Computed values

Crystal	Space group	System	Method	Result	measured
Sr-Au-In-Ga compound Sr$_{2}$Au$_{3}$In$_{4}$Ga	P$\bar{4}$m2	-	DFT (r2SCAN)	energy above hull 29 meV/atom; cohesive energy 3.21 eV/atom; states at Fermi level 0.42 per eV per atom; unenhanced Sommerfeld coefficient 9.8 mJ/(mol K²); density 8.64 g/cm³; formation energy with spin-orbit coupling -0.590 eV/atom	-
1T-VS$_{2}$	-	-1.5% (10$\bar{1}$0) biaxial strain	PBEsol+DMFT	electronic heat capacity coefficient γ 7.095 mJ/(mol K²)	-
Y-Mg-Au compound Y$_{2}$Mg$_{3}$Au$_{2}$	C2/m	-	DFT (r2SCAN)	energy above hull 22 meV/atom; cohesive energy 3.50 eV/atom; states at Fermi level 0.49 per eV per atom; unenhanced Sommerfeld coefficient 8.05 mJ/(mol K²); density 6.74 g/cm³; formation energy with spin-orbit coupling -0.635 eV/atom	-
ScFeP	P-62m	-	DFT (r2SCAN)	energy above hull 106 meV/atom; cohesive energy 5.05 eV/atom; states at Fermi level 0.37 per eV per atom; unenhanced Sommerfeld coefficient 2.61 mJ/(mol K²); density 5.16 g/cm³	-
La3Al5	Cmcm	-	DFT (r2SCAN)	energy above hull 71 meV/atom; cohesive energy 4.17 eV/atom; states at Fermi level 0.64 per eV per atom; unenhanced Sommerfeld coefficient 12.08 mJ/(mol K²); density 4.37 g/cm³	-
Co-Ni compound Co$_{3}$Ni$_{8}$	C2/m	-	r2SCAN, harmonic, at constant volume	harmonic heat capacity at 298 K by r2SCAN 251 J/(mol K)	-
Tl$_{2}$Pt(CN)$_{4}$	P2$_{1}$/c	-	DFT (r2SCAN)	isochoric heat capacity (50 K) 90 J/(mol K); isochoric heat capacity (100 K) 131 J/(mol K); isochoric heat capacity (200 K) 183 J/(mol K); isochoric heat capacity (298 K) 208 J/(mol K); isochoric heat capacity (600 K) 236 J/(mol K); isochoric heat capacity (1000 K) 253 J/(mol K)	-
HoGaO3	Pnma	-	DFT (r2SCAN)	isochoric heat capacity (50 K) 14.5 J/(mol K); isochoric heat capacity (100 K) 39.0 J/(mol K); isochoric heat capacity (200 K) 77.5 J/(mol K); isochoric heat capacity (298 K) 97.5 J/(mol K); isochoric heat capacity (600 K) 116.5 J/(mol K); isochoric heat capacity (1000 K) 121.5 J/(mol K)	-
scandium manganese nickel carbide (Sc$_{2}$Mn$_{4}$Ni$_{3}$C$_{3}$)	C2/c	-	DFT (r2SCAN)	energy above hull 110 meV/atom; cohesive energy 5.10 eV/atom; states at Fermi level 0.45 per eV per atom; unenhanced Sommerfeld coefficient 12.7 mJ/(mol K²); density 6.38 g/cm³	-
Cu3Sn with Ni on 15 of 30 Cu sites and Al on 2 of 10 Sn sites	-	-	DFT (r2SCAN)	volume change on forming from the elements -11.80 %; heat of formation -0.1382 eV/atom; energy above competing phases 0.0676 eV/atom	-
AlTaO4	Pbcn	-	r2SCAN, quasi-harmonic to first order, at constant pressure, with the electrons' part, if any	heat capacity at constant pressure at 300 K by r2SCAN 105.0 J/(mol K)	AlTaO4 (C2/m): heat capacity 97.08 J/(mol K) (polycrystal, 273 K, DSC)
BaFe2(P2O7)2	P-1	-	r2SCAN+U	vibrational entropy (50 K) 25 J/(mol K); vibrational entropy (100 K) 86 J/(mol K); vibrational entropy (200 K) 223 J/(mol K); vibrational entropy (298 K) 342 J/(mol K); vibrational entropy (600 K) 622 J/(mol K); vibrational entropy (1000 K) 865 J/(mol K)	-